{"formula": "MnCr2O4 (spinel, Fd-3m, 56 atoms per cell)", "source": "experimental", "unit cell volume [Å³]": 600.4}
{"formula": "ZrC (Fm-3m, Z = 4, diffraction)", "source": "experimental", "unit cell volume [Å³]": 107.9}
{"formula": "Ca2SiO4 (P21/c, 28 atoms per cell, diffraction)", "source": "experimental", "unit cell volume [Å³]": 342.7}
{"formula": "Ni5P4 (P63mc, 36 atoms per cell, 293 K, diffraction)", "source": "experimental", "unit cell volume [Å³]": 439.2}
{"formula": "ZnSiAg2O4 (Pc, Z = 2, diffraction)", "source": "experimental", "unit cell volume [Å³]": 207.7}
{"formula": "Co2As2O7 (P-1, 55 atoms per cell, 295 K, diffraction)", "source": "experimental", "unit cell volume [Å³]": 649.6}
{"formula": "RhAs3 (skutterudite, Im-3, 32 atoms per cell, 298 K)", "source": "experimental", "unit cell volume [Å³]": 603.5}
{"formula": "YbB4 (tetragonal, UB4 type, P4/mbm, Z = 4, X-ray diffraction)", "source": "experimental", "unit cell volume [Å³]": 196.6}
{"formula": "FeH12C2N2Cl3O6 (P21/m, Z = 2, 293 K, diffraction)", "source": "experimental", "unit cell volume [Å³]": 558.6}
{"formula": "CaSe (NaCl type, Fm-3m, Z = 4)", "source": "experimental", "unit cell volume [Å³]": 206.6}
{"formula": "NaTiO2 (R-3m, hexagonal axes, 12 atoms per cell, 295 K, powder diffraction)", "source": "experimental", "unit cell volume [Å³]": 130.6}
{"formula": "GeBi6Te10 (trigonal, R-3m, hexagonal axes, Z = 3)", "source": "experimental", "unit cell volume [Å³]": 1679}
{"formula": "H3CN2O (P21/c, 28 atoms per cell, 293 K, diffraction)", "source": "experimental", "unit cell volume [Å³]": 246}
{"formula": "Al2S3 (tetragonal, I41/amd, Z = 16)", "source": "experimental", "unit cell volume [Å³]": 1472}
{"formula": "Ho2Ti2O7 (cubic pyrochlore, Fd-3m, 88 atoms per cell, single crystal, 142 K, neutron Larmor diffraction)", "source": "experimental", "unit cell volume [Å³]": 1027}
{"formula": "Fe16N2 (α'', I4/mmm, 18 atoms per cell)", "source": "experimental", "unit cell volume [Å³]": 205.6}
{"formula": "LiZn (δ'', cF16, Fd-3m, 16 atoms per cell)", "source": "experimental", "unit cell volume [Å³]": 240.6}
{"formula": "Cs(FeSb)2 (I4/mmm, Z = 2)", "source": "experimental", "unit cell volume [Å³]": 246.2}
{"formula": "K2IrF6 (P-3m1, Z = 1, diffraction)", "source": "experimental", "unit cell volume [Å³]": 135}
{"formula": "CeAgMg (P-62m, Z = 3, X-ray diffraction)", "source": "experimental", "unit cell volume [Å³]": 229.5}
{"formula": "Sm2CuO4 (I4/mmm, 14 atoms per cell, 295 K, X-ray powder diffraction)", "source": "experimental", "unit cell volume [Å³]": 183.5}
{"formula": "LiScP2O7 (P21, Z = 2, diffraction)", "source": "experimental", "unit cell volume [Å³]": 274}
{"formula": "Sr2V3HO9 (P21/m, 30 atoms per cell, 293 K, diffraction)", "source": "experimental", "unit cell volume [Å³]": 379.2}
{"formula": "CsCl (Pm-3m, 2 atoms per cell)", "source": "experimental", "unit cell volume [Å³]": 69.93}